DFT results

## VRu2Ir6 (C2/m)
r²SCAN results
nearest-neighbour bond length d(Ru–Ir): 2.65 Å
first-neighbor distance r(Ir–Ir): 2.66 Å
nearest-neighbour bond length d(V–Ir): 2.66 Å

## α-Sn
PET-MAD, harmonic, on a structure that the potential relaxed and DFT didn't results
remark: without LO-TO splitting
highest phonon wavenumber at q = 0 (without LO–TO splitting): 180 cm^-1
measured: Sn (diamond cubic (alpha-Sn), Fd-3m): highest zone-centre phonon = 198 cm⁻¹ (film, 300 K, Raman spectroscopy)